compound & space group & method & remark & result & lab value \\
\hline
CrF$_4$Li$_2$ & No. 12 & r2SCAN+U & - & largest atom-resolved magnetic moment 3.04 μB; spontaneous magnetization 0.00 T; energy by which FM order is favored over the best competing order -37 meV per magnetic atom & - \\
L12-ordered Fe$_3$Pt & - & r2SCAN & - & largest atom-resolved magnetic moment 3.11 μB; spontaneous magnetization 2.08 T; magnitude of the spin polarization at the Fermi level 77 %; energy by which FM order is favored over the best competing order 118 meV per magnetic atom & ordered moment 2.7 μB (for Fe), saturation moment per atom 2.24 μB (Cu3Au type, 0 K, ordered state) \\
NiCoS2 & P3m1 & r2SCAN+rVV10 & - & largest atom-resolved magnetic moment 1.41 μB; spontaneous magnetization 0.00 T; magnitude of the spin polarization at the Fermi level 0.00 %; energy by which FM order is favored over the best competing order -66.9 meV per magnetic atom & - \\
BiCu$_4$O$_4$ & No. 1 & r2SCAN+rVV10 & - & largest atom-resolved magnetic moment 0.60 μB; spontaneous magnetization 0.00 T; energy by which FM order is favored over the best competing order -40 meV per magnetic atom & - \\
olivine LiFeAsO4 & Pnma & r2SCAN+U & - & largest atom-resolved magnetic moment 3.45 μB; spontaneous magnetization 0.00 T; energy by which FM order is favored over the best competing order -14 meV per magnetic atom & - \\
O$_9$V$_4$Zn$_2$ & No. 12 & r2SCAN+U & the magnetic order is undecided & largest atom-resolved magnetic moment 1.41 μB; spontaneous magnetization 0.00 T; energy by which FM order is favored over the best competing order -20 meV per magnetic atom & - \\
Mn3FeV2F12 & P-1 & r2SCAN+U & - & largest atom-resolved magnetic moment 4.24 μB; spontaneous magnetization 0.05 T; energy by which FM order is favored over the best competing order -15 meV per magnetic atom & - \\
La$_2$O$_5$V & No. 19 & r2SCAN+U & the magnetic order is undecided & largest atom-resolved magnetic moment 0.74 μB; spontaneous magnetization 0.11 T; energy by which FM order is favored over the best competing order 1 meV per magnetic atom & - \\